Simulation summary

When CsBrCl2 (caesium dichlorobromide) (space group P6_3/mmc, #194) ((0001) biaxial strain, ε = +2%) is calculated with HSE, the unit cell dimension a is 5.823 Å, the cell length c is 14.41 Å, the crystallographic density D_x is 2.227 g/cm³, the ⟨d_NN⟩ is 2.684 Å, the minimum first-shell distance around Br is 2.387 Å and the largest Br–ligand distance in the first coordination shell is 2.387 Å.
We ran r²SCAN on CaRhGa3 (space group I4mm, #107) and found that its unit cell dimension a is 4.227 Å, its cell length c is 10.66 Å, its crystallographic density D_x is 6.141 g/cm³, its ⟨d_NN⟩ is 2.589 Å and its min. internuclear distance is 2.419 Å.
We ran GGA-PBEsol on antifluorite Li2S (space group Fm-3m) and found that its unit cell dimension a is 5.654 Å, its crystallographic density D_x is 1.688 g/cm³, its ⟨d_NN⟩ is 2.448 Å and its average bond length from S to its 8 closest atoms is 2.448 Å. Experimentally, it has a = 5.71 Å (fluorite, X-ray diffraction) and a density of 1.63 g/cm³ (fluorite, X-ray).
When U2PN2 (space group P-3m1, #164) is calculated with GGA-PBEsol, the unit cell dimension a is 3.735 Å, the cell length c is 6.420 Å, the crystallographic density D_x is 11.45 g/cm³, the ⟨d_NN⟩ is 2.341 Å and the min. internuclear distance is 2.226 Å. Experimentally, it has a = 3.802 Å (hexagonal La2O3 type).
We ran r²SCAN on In3Ga3PSb5 (space group Pm, #6) (+2.4% uniaxial strain parallel to [001]) and found that its unit cell dimension a is 7.605 Å, its cell length b is 4.387 Å, its cell length c is 11.07 Å, its crystallographic density D_x is 5.364 g/cm³, its ⟨d_NN⟩ is 2.641 Å and its minimum first-shell distance around Ga is 2.625 Å.
When CsCl-type TaRu (under an applied pressure of 1.5 GPa) is calculated with r²SCAN, the unit cell dimension a is 3.153 Å, the crystallographic density D_x is 14.94 g/cm³, the ⟨d_NN⟩ is 2.731 Å, the minimum first-shell distance around Ta is 2.731 Å, the largest Ta–ligand distance in the first coordination shell is 2.731 Å and the volume strain ε_V is -0.550 %. Experiment gives TaRu (L1_0, P4/mmm) at ambient pressure a density of 14.83 g/cm³. Experiment gives TaRu (Pm-3m) at ambient pressure a = 3.187 Å (diffraction).
We ran r²SCAN on NiPt (space group Amm2) and found that its unit cell dimension a is 4.393 Å, its cell length b is 7.909 Å, its cell length c is 4.581 Å, its crystallographic density D_x is 15.89 g/cm³ and its ⟨d_NN⟩ is 2.592 Å.
When tetragonal zirconium oxide is calculated with r²SCAN, the unit cell dimension a is 3.601 Å, the cell length c is 5.228 Å, the crystallographic density D_x is 6.036 g/cm³, the ⟨d_NN⟩ is 2.074 Å and the average bond length from Zr to its 4 closest atoms is 2.074 Å. As measured, it has a = 5.11 Å (tetragonal, face-centred fluorite-type cell) and a density of 6.1 g/cm³ (tetragonal).
We ran vdW-DF-cx on WCl4 (space group C2/m) and found that its unit cell dimension a is 11.825 Å, its cell length b is 6.421 Å, its cell length c is 8.248 Å and its angle between the a and c axes is 131.57 °. Experiment gives it a = 11.782, b = 6.475, c = 8.062 Å (single crystal, single-crystal X-ray diffraction, on the paper's own axes).
When W2TiSi2C5 (space group P3m1, #156) is calculated with r²SCAN, the unit cell dimension a is 3.145 Å, the cell length c is 13.94 Å, the crystallographic density D_x is 7.394 g/cm³ and the ⟨d_NN⟩ is 1.946 Å.
When GeSb2Te4 (GST-124) (space group R3m, #160) ((0001) biaxial strain, ε = +2%) is calculated with r2SCAN+rVV10, the unit cell dimension a is 4.307 Å, the cell length c is 42.14 Å, the crystallographic density D_x is 6.082 g/cm³, the ⟨d_NN⟩ is 2.984 Å, the minimum first-shell distance around Sb is 3.003 Å and the largest Sb–ligand distance in the first coordination shell is 3.188 Å. Measurements on unstrained GeSb2Te4 (stable, layered, R-3m) find a density of 6.467 g/cm³ (calculated from lattice parameters).
When CuSn2GaO4 (space group C2/m, #12) (+2% uniaxial strain parallel to [001]) is calculated with HSE, the unit cell dimension a is 11.86 Å, the cell length b is 3.230 Å, the cell length c is 6.270 Å, the crystallographic density D_x is 6.172 g/cm³, the ⟨d_NN⟩ is 1.963 Å and the minimum first-shell distance around Ga is 1.912 Å.
When ZnTe (space group P6422) (-2.4% biaxial strain in the (11-20) plane) is calculated with HSE, the unit cell dimension a is 4.257 Å, the cell length c is 9.492 Å, the crystallographic density D_x is 6.319 g/cm³, the ⟨d_NN⟩ is 2.661 Å, the minimum first-shell distance around Te is 2.657 Å and the largest Te–ligand distance in the first coordination shell is 2.691 Å. In the lab, unstrained ZnTe (zincblende, F-43m) shows a density of 5.636 g/cm³.
When ordered RbKCdSn0.5Si0.5 (space group Amm2, #38) is calculated with r²SCAN, the unit cell dimension a is 6.530 Å, the cell length b is 10.97 Å, the cell length c is 8.385 Å, the crystallographic density D_x is 3.433 g/cm³ and the ⟨d_NN⟩ is 3.151 Å.
When HfS2Br2 (space group C2/m, #12) ((001) biaxial strain, ε = +1.5%) is calculated with HSE06+D3, the unit cell dimension a is 6.795 Å, the cell length b is 12.13 Å, the cell length c is 7.098 Å, the crystallographic density D_x is 4.894 g/cm³, the ⟨d_NN⟩ is 2.413 Å and the minimum first-shell distance around S is 2.047 Å.